DFT results

According to r2SCAN meta-GGA, tetragonal Ag2GeLaSn (#107) has an energy above hull of 11 meV/atom, a cohesive energy of 3.84 eV/atom, a states at Fermi level of 0.24 per eV per atom, an unenhanced Sommerfeld coefficient of 2.85 mJ/(mol K²), a density of 7.96 g/cm³ and a formation energy with spin-orbit coupling of -0.483 eV/atom.

At the PBEsol+DMFT level, monoclinic As2Ir3La2NiP2 (#3) (2 + 2 superlattice) shows an electronic heat capacity coefficient γ of 16.42 mJ/(mol K²).

According to PBEsol+DMFT, orthorhombic NiPt7Zr (#42) has an electronic heat capacity coefficient γ of 30.915 mJ/(mol K²).

At the PBEsol+DMFT level, tetragonal Ir3Mn (#123) (+1.5% biaxial strain in the (110) plane) (remark: not the ground state) shows an electronic heat capacity coefficient γ of 27.984 mJ/(mol K²).

At the r2SCAN meta-GGA level, tetragonal La3N6V2 (#139) shows a volume at 300 K of 13.98 Å³/atom, a density at 300 K of 6.51 g/cm³, a static bulk modulus of 163 GPa, a bulk modulus at 0 K of 159 GPa, a bulk modulus at 300 K of 155 GPa and a heat capacity at constant pressure at 300 K of 224 J/(mol K). In experiments on it, the volume is 14.01 Å³/atom (diffraction).

According to r2SCAN+rVV10, V4SiTe4 (Pbam) has an isochoric heat capacity (50 K) of 61.2 J/(mol K), an isochoric heat capacity (100 K) of 126.0 J/(mol K), an isochoric heat capacity (200 K) of 183.6 J/(mol K), an isochoric heat capacity (298 K) of 203.4 J/(mol K), an isochoric heat capacity (600 K) of 218.7 J/(mol K) and an isochoric heat capacity (1000 K) of 222.3 J/(mol K).

At the r2SCAN meta-GGA level, LaMgAg4In2 (R-3m) shows an energy above hull of 63 meV/atom, a cohesive energy of 3.00 eV/atom, a states at Fermi level of 0.47 per eV per atom, an unenhanced Sommerfeld coefficient of 8.88 mJ/(mol K²) and a density of 7.89 g/cm³.

According to r2SCAN, quasi-harmonic to first order, at constant pressure, with the electrons' part, if any, cubic aluminium phosphide (AlP) has a heat capacity at constant pressure at 300 K by r2SCAN of 41.0 J/(mol K). Measurements on AlP (F-43m) find a heat capacity of 42 J/(mol K) (298 K).

At the r2SCAN meta-GGA level, monoclinic GeIn2Sr8 (#12) shows an energy above hull of 38 meV/atom, a cohesive energy of 2.48 eV/atom, a states at Fermi level of 0.35 per eV per atom, an unenhanced Sommerfeld coefficient of 9.0 mJ/(mol K²) and a density of 3.81 g/cm³.

At the PBEsol+DMFT level, trigonal sodium titanium disulfide (NaTiS2) (#164) (at 15 GPa) shows an electronic heat capacity coefficient γ of 6.460 mJ/(mol K²).

According to r2SCAN meta-GGA, cubic Au6Ca2Si (#225) has an energy above hull of 57 meV/atom, a cohesive energy of 3.81 eV/atom, a states at Fermi level of 0.32 per eV per atom, an unenhanced Sommerfeld coefficient of 6.75 mJ/(mol K²), a density of 11.69 g/cm³ and a formation energy with spin-orbit coupling of -0.540 eV/atom.

According to r2SCAN meta-GGA, tetragonal Cr2Si2U (#139) has an energy above hull of 0.0 meV/atom, a cohesive energy of 4.74 eV/atom, a states at Fermi level of 0.82 per eV per atom, an unenhanced Sommerfeld coefficient of 9.65 mJ/(mol K²), a density of 7.78 g/cm³ and a formation energy with spin-orbit coupling of -0.392 eV/atom.